Computed values

Q: What does HSE06 give for Sr2YTaO6 (C2/m)?
A: The calculated E$_{g}$^dir is 5.49 eV, the calculated fundamental gap including spin–orbit effects is 5.33 eV and the calculated minimum direct band gap with spin-orbit coupling is 5.43 eV.
In the lab, Sr2YTaO6 (P21/c) shows a band gap of 4.7 eV (powder, diffuse reflectance) and an optical gap of 4.7 eV (at room temperature, from the onset of optical absorption).